Values from experiment

composition & method & cell volume V \\
\hline
Zn3P2 (tetragonal, P42/nmc, Z = 8) & experiment & 750.7 Å³, or 18.77 Å³ per atom \\
Sr2CrReO6 (rock-salt-ordered double perovskite, I4/m, Z = 2) & experiment & 237.8 Å³, or 11.89 Å³ per atom \\
NaC4O6N3H6 (P21/c, Z = 4, 293 K, diffraction) & experiment & 839.9 Å³, or 10.50 Å³ per atom \\
Ba4NaGe3S10Cl (P63, 38 atoms per cell, 293 K, diffraction) & experiment & 995.8 Å³, or 26.21 Å³ per atom \\
GeTe (rhombohedral, R3m, 6 atoms per cell, hexagonal axes) & experiment & 159.5 Å³, or 26.58 Å³ per atom \\
UGe3 (AuCu3 type, Pm-3m, 4 atoms per cell, given as U-U distance) & experiment & 74.09 Å³, or 18.52 Å³ per atom \\
YbAl7Au3 (R-3c, hexagonal axes, Z = 6, diffraction) & experiment & 1178 Å³, or 17.85 Å³ per atom \\
NiF2 (tetragonal, P42/mnm, Z = 2) & experiment & 66.71 Å³, or 11.12 Å³ per atom \\
Zn11B8Rh18 (P4/mbm, 74 atoms per cell, diffraction) & experiment & 898.5 Å³, or 12.14 Å³ per atom \\
AlOs (CsCl type, Pm-3m, Z = 1, 298 K) & experiment & 27 Å³, or 13.50 Å³ per atom \\
Ba4Sb2O (I4/mmm, 14 atoms per cell, diffraction) & experiment & 469.7 Å³, or 33.55 Å³ per atom \\
CeGeIr (Pnma, 12 atoms per cell, diffraction) & experiment & 234.3 Å³, or 19.52 Å³ per atom \\
UGe2 (Cmmm, Z = 4) & experiment & 245.7 Å³, or 20.47 Å³ per atom \\
MnSO4 (Cmcm, 24 atoms per cell, diffraction) & experiment & 290.2 Å³, or 12.09 Å³ per atom \\
Fe2(SO4)3 (R-3, hexagonal axes, 102 atoms per cell) & experiment & 1302 Å³, or 12.77 Å³ per atom \\
SrB2S4 (P21/c, Z = 4, diffraction) & experiment & 522.6 Å³, or 18.67 Å³ per atom \\
H16Ru3C6Cl6O14 (P-1, Z = 1, diffraction) & experiment & 589.8 Å³, or 13.11 Å³ per atom \\
CuHgSCl (Pbam, 32 atoms per cell, diffraction) & experiment & 715.4 Å³, or 22.36 Å³ per atom \\
Nb5GaSn2 (I4/mcm, Z = 4) & experiment & 580.2 Å³, or 18.13 Å³ per atom \\
NaGdS2 (α-NaFeO2 type, R-3m, hexagonal axes, Z = 3, X-ray diffraction) & experiment & 276.6 Å³, or 23.05 Å³ per atom \\
Cr2AlC (hexagonal 211 MAX phase, P63/mmc, Z = 2, ceramic, low-incidence XRD) & experiment & 90.71 Å³, or 11.34 Å³ per atom \\
Ge (Fd-3m, 8 atoms per cell, 298 K, diffraction) & experiment & 181.1 Å³, or 22.64 Å³ per atom \\
LiFeO2 (tetragonal α-LiFeO2 structure, I41/amd, Z = 4) & experiment & 144.2 Å³, or 9.01 Å³ per atom \\
LiTl (Pm-3m, Z = 1, diffraction) & experiment & 40.14 Å³, or 20.07 Å³ per atom \\
Zn2GeO4 (R-3, hexagonal axes, Z = 18) & experiment & 1660 Å³, or 13.18 Å³ per atom \\
Tm (hexagonal, P63/mmc, 2 atoms per cell) & experiment & 60.16 Å³, or 30.08 Å³ per atom \\
Tl7Ag36Te22 (Fm-3m, 260 atoms per cell, diffraction) & experiment & 6572 Å³, or 25.28 Å³ per atom \\